| Compound | Symmetry | System | Method | Result | observed |
|---|---|---|---|---|---|
| TaP | I41md | -0.8% uniaxial strain along [110] | HISS+SOC | computed band gap 0.00 eV | unstrained TaP (I41md): band gap 0 eV (metallic, no gap) |
| rhombohedral Sc2CuO | R3m, No. 160 | -1.5% (0001) biaxial strain | WC | density of states within about 0.2 eV of the Fermi energy 0.798 states/eV per atom; average Fermi velocity 2.243 10⁵ m/s | - |
| trigonal Zn8CaLi3 | P3m1, No. 156 | - | r2SCAN | reflectance (λ = 450 nm) 71 %; reflectance (λ = 550 nm) 70 %; reflectance (λ = 633 nm) 71 %; reflectance (λ = 650 nm) 71 % | - |
| orthorhombic C8H7N3S2 | P212121, No. 19 | - | r2SCAN+rVV10 | average Bader volume per C atom 9.4 Å³; average Bader volume per H atom 4.5 Å³; average Bader volume per N atom 14.0 Å³; average Bader volume per S atom 30.0 Å³ | - |
| trigonal W2MoSe3Te3 | P3m1, No. 156 | - | SCAN+rVV10 | E_form -0.11 eV per atom | - |
| Ca3Zn2 | Immm | - | r2SCAN | Ca-3d N(E_F) per eV per Ca atom 0.72; Zn-3d N(E_F) per eV per Zn atom 0.005 | - |
| tetragonal Sn3CuNi12 | P4/mmm, No. 123 | - | r2SCAN + spin-orbit coupling | Cu orbital moment for magnetization along the c axis 0.004 μ_B; m_orb(Cu) for M ∥ a 0.003 μ_B | - |
| trigonal Be2LaNaH8 | P-3, No. 147 | - | r2SCAN | mean atomic volume 11.0 Å³/atom | - |